Experiments find that FeS2 (Pca21, 12 atoms per cell, diffraction) has a unit cell volume of 159 Å³.